ZrTe5 in Cmcm by r2SCAN+rVV10 → exfoliation energy 16.5 meV/Å^2, exfoliation energy without dispersion correction 3.6 meV/Å^2
LiBr (lithium bromide) in No. 216 by PBEsol → atomic volume 24.5 Å^3/atom; vs experiment: LiBr (Fm-3m): volume = 20.81 Å³/atom (diffraction)
Ba2P2O7 (barium pyrophosphate) in No. 189 by r2SCAN → atomic volume 16.4 Å^3/atom; vs experiment: Ba2P2O7 (Pnma): volume = 16.36 Å³/atom (296 K, diffraction)
GaAs with 35% AlAs, doped with 10^18.1 cm⁻³ Be, grown at 600 °C with anion share 0.42 by VASP (PBEsol with hybrid band edges) → log10 hole carrier concentration (cm-3) 17.97, acceptor binding energy 0.0373 eV, log₁₀ of the charge carried by compensating defects in e per cm³ 14.12, thermodynamic supersaturation -0.231 eV
Li9Cu5Si5 in No. 82 by PBEsol → atomic volume 12.3 Å^3/atom
NbP3 in Pnma by PBEsol → net magnetization 0.00 Bohr magnetons per atom
Sc2Zr13Al5 in No. 139 by r2SCAN → site magnetic moment (max.) 0.17 μB, magnetization 0.02 T, magnitude of the spin polarisation P at the Fermi energy 5 %, energy change from FM to the most stable non-FM ordering 0.0 meV per magnetic atom
LiNiFeO3 in C2 by r2SCAN+U → net magnetization 0.00 Bohr magnetons per atom
HfTi2N3 in No. 139 by LDA → electronic density of states near the Fermi level (within about 0.2 eV) 0.345 states/eV per atom
Hg2GeSe2S2 in No. 4 by r2SCAN → net magnetization 0.00 Bohr magnetons per atom
Mg2InSbO6 in R3 by r2SCAN → m*_DOS,e 0.33 m_e, effective electron mass m_n* in the direction of lowest mass 0.33 m_e, electron effective mass in the heaviest direction 0.34 m_e, interband spacing to the next-higher band at the electron band edge 3.97 eV, m*_DOS,h 13.31 m_e, smallest principal effective mass of holes 3.01 m_e
ZrNbNi6 in No. 187 by r2SCAN → crystal density 8.98 g cm⁻³, cohesive energy of the solid 5.35 eV/atom, density of states at the Fermi energy 0.545 per eV per atom